Within HSE06, ZnAgYLa(110) surface (space group F-43m) (7.7 Å thick layer) is found to have a density of states within about 0.2 eV of the Fermi level of 0.873 states/eV per atom. Bi3S4 (space group R-3m) was studied in optB88-vdW, where its density of states within about 0.2 eV of the Fermi level equals 0.355 states/eV per atom. Within SCAN, SrAuNiBiSb (space group P4/nmm) is found to have a density of states within about 0.2 eV of the Fermi level of 0.356 states/eV per atom. Within revTPSS, PdRhAs (space group P-62m) is found to have a density of states within about 0.2 eV of the Fermi level of 0.278 states/eV per atom. Within r2SCAN+SOC, BiZnAg (space group C2/m) is found to have a density of states within about 0.2 eV of the Fermi level of 0.274 states/eV per atom. Within HSE12s+SOC, Hf2Ge (space group I4/mcm) (+1.5% uniaxial strain along [001]) (remark: doubtful) is found to have a density of states within about 0.2 eV of the Fermi level of 0.368 states/eV per atom. Ga2AuPt4La (space group R-3m) was studied in vdW-DF2, where its density of states within about 0.2 eV of the Fermi level equals 0.455 states/eV per atom. Within PBEsol, rock-salt NpP is found to have a density of states within about 0.2 eV of the Fermi level of 3.302 states/eV per atom, a mean Fermi velocity of 0.914 10⁵ m/s, a spin polarisation near the Fermi level of 87.31 %, a shear modulus (Hill average) of 34.64 GPa, a Young's modulus (Hill average) of 93.29 GPa and an elastic constant C11 of 278.1 GPa. Within WC, AlTiZrSc(100) surface (space group P4/nmm) (10.4 Å thick layer) is found to have a density of states within about 0.2 eV of the Fermi level of 1.322 states/eV per atom. Within PBEsol, tetrataenite (NiFe) is found to have a density of states within about 0.2 eV of the Fermi level of 0.631 states/eV per atom, a mean Fermi velocity of 4.480 10⁵ m/s, a spin polarisation near the Fermi level of -34.36 % and a largest spin moment on one atom of 2.562 μB. In experiments on NiFe (alloy, Fm-3m), the ordered moment is 2.6 μB (for Fe, neutron diffuse scattering). Within WC, In4CuNi (space group P4/mmm) (cell parameters taken from NiAgIn4) is found to have a density of states within about 0.2 eV of the Fermi level of 0.405 states/eV per atom. IrSi (space group Pmmn) was studied in LAK, where its density of states within about 0.2 eV of the Fermi level equals 0.391 states/eV per atom and its mean Fermi velocity equals 5.780 10⁵ m/s. cubic perovskite CrBaO3 (space group Pm-3m) was studied in SCAN (remark: not the ground state), where its density of states within about 0.2 eV of the Fermi level equals 0.704 states/eV per atom, its spin polarisation near the Fermi level equals 100 % and its largest spin moment on one atom equals 2.094 μB. Cu4Pt7(010) surface (space group P-1) (4.6 Å thick layer) was studied in PBEsol, where its density of states within about 0.2 eV of the Fermi level equals 1.237 states/eV per atom. Within MS-PBEl, Sn3Ag3Cu4 (space group P3m1) is found to have a density of states within about 0.2 eV of the Fermi level of 0.361 states/eV per atom. Ti2Pd7 (space group C2/m) was studied in PBEsol, where its density of states within about 0.2 eV of the Fermi level equals 0.727 states/eV per atom.